La5C (R-3m) by r²SCAN+D3(BJ) → lattice parameter a 3.700 angstrom, c-axis lattice parameter 48.40 angstrom, volumetric mass density 6.134 g cm⁻³, ⟨dNN⟩ 3.096 angstrom
GaLiSe2 (#33) by r²SCAN+D3 → lattice parameter a 6.830 angstrom, b 8.206 angstrom, c-axis lattice parameter 6.542 angstrom [experimental value: a = 6.832, b = 8.237, c = 6.535 Å (diffraction, on the paper's own axes)]
AgSr2 (#58), at 2 GPa by r²SCAN → lattice parameter a 7.209 angstrom, b 7.622 angstrom, c-axis lattice parameter 4.345 angstrom, volumetric mass density 3.938 g cm⁻³, ⟨dNN⟩ 3.112 angstrom, smallest first-neighbour distance of silver 3.112 angstrom
MnNiS4 (Imma), N substituting for S (next to 2 Mn and 1 Ni), 6.25% N by r²SCAN (remark: not the ground state) → lattice parameter a 6.586 angstrom, b 6.738 angstrom, c-axis lattice parameter 9.400 angstrom, doped-site bond distance d_avg, averaged over the 3 nearest neighbours 1.897 angstrom, relative change in mean atomic volume -2.764 %
HfNTi2 (#65) by r²SCAN → lattice parameter a 4.586 angstrom, b 8.470 angstrom, c-axis lattice parameter 3.050 angstrom, volumetric mass density 8.081 g cm⁻³, ⟨dNN⟩ 2.112 angstrom
Ag2AuGa4Sr (#139) by r²SCAN → lattice parameter a 6.239 angstrom, c-axis lattice parameter 17.14 angstrom, volumetric mass density 7.757 g cm⁻³, ⟨dNN⟩ 2.729 angstrom, smallest first-neighbour distance of strontium 3.407 angstrom, longest Sr bond length in the first coordination shell 3.585 angstrom
1T-S2Ta, -0.75% uniaxial strain along [11-20] by r²SCAN+D3(BJ) → lattice parameter a 3.362 angstrom, c-axis lattice parameter 5.930 angstrom, volumetric mass density 7.042 g cm⁻³, ⟨dNN⟩ 2.462 angstrom, smallest first-neighbour distance of sulfur 2.462 angstrom, longest S bond length in the first coordination shell 2.466 angstrom [experimental value: unstrained S2Ta (1T, P-3m1): a = 3.365, c = 5.853 Å (subcell, modified by charge density waves); unstrained S2Ta (1s, P-3m1): density = 7.16 g/cm³ (x-ray)]
Al2Ga4InSb7 (#160), -1.5% biaxial strain in the (0001) plane by r²SCAN → lattice parameter a 4.326 angstrom, c-axis lattice parameter 75.87 angstrom, volumetric mass density 5.267 g cm⁻³, ⟨dNN⟩ 2.659 angstrom, smallest first-neighbour distance of indium 2.742 angstrom, longest In bond length in the first coordination shell 2.821 angstrom
BaNa2O2 (#164) by HSE06 → lattice parameter a 3.911 angstrom, c-axis lattice parameter 6.354 angstrom, volumetric mass density 4.248 g cm⁻³, ⟨dNN⟩ 2.458 angstrom
stannite Cu2HgSnTe4, +1.5% biaxial strain in the (001) plane by r²SCAN → lattice parameter a 6.352 angstrom, c-axis lattice parameter 12.14 angstrom, volumetric mass density 6.487 g cm⁻³, ⟨dNN⟩ 2.656 angstrom, smallest first-neighbour distance of tin 2.816 angstrom, longest Sn bond length in the first coordination shell 2.816 angstrom [experimental value: unstrained Cu2HgSnTe4 (stannite, I-42m): a = 6.191, c = 12.263 Å (300 K); unstrained Cu2HgSnTe4 (tetragonal, I-42m): density = 6.66 g/cm³ (directly measured density)]
S8Sn2TaTi, free-standing 2D crystal by r²SCAN → lattice parameter a 3.538 angstrom, b 12.74 angstrom, separation of the outermost nuclei along the surface normal 2.908 angstrom
KLaRbTe4Y (#10), +0.8% biaxial strain in the (001) plane by HSE06 → lattice parameter a 8.050 angstrom, b 4.647 angstrom, c-axis lattice parameter 8.761 angstrom, volumetric mass density 4.593 g cm⁻³, ⟨dNN⟩ 3.272 angstrom, smallest first-neighbour distance of lanthanum 3.223 angstrom
Co6PdPt5 (#71), +0.8% biaxial strain in the (001) plane by GGA-PBEsol → lattice parameter a 3.782 angstrom, b 7.392 angstrom, c-axis lattice parameter 11.16 angstrom, volumetric mass density 15.28 g cm⁻³, ⟨dNN⟩ 2.617 angstrom, smallest first-neighbour distance of palladium 2.625 angstrom
AgBiBr6Cs2 double perovskite by r²SCAN+D3 → lattice parameter a 11.268 angstrom [experimental value: a = 11.271 Å]
8H-SiC (P63mc), Ir substituting for Si (site 3 of 4), 4.17% Ir by r²SCAN → lattice parameter a 3.091 angstrom, c-axis lattice parameter 20.20 angstrom, doped-site bond distance d_avg, averaged over the 4 nearest neighbours 2.022 angstrom, relative change in mean atomic volume 1.203 %
CaC2 (I4/mmm) by HSE06 → lattice parameter a 3.878 angstrom, c-axis lattice parameter 6.380 angstrom [experimental value: a = 3.878, c = 6.383 Å (tetragonal)]